Simulation summary

Within PBEsol, cubic Li4Ta3NbO12 in Im-3m is found to have a bulk modulus of 205 GPa.
In the lab, Mg2TiO4 (cubic inverse spinel, Fd-3m) shows a bulk modulus of 152 GPa (ultrasonic measurements). Within r²SCAN, ordered inverse spinel Mg2TiO4 is found to have a bulk modulus of 160 GPa.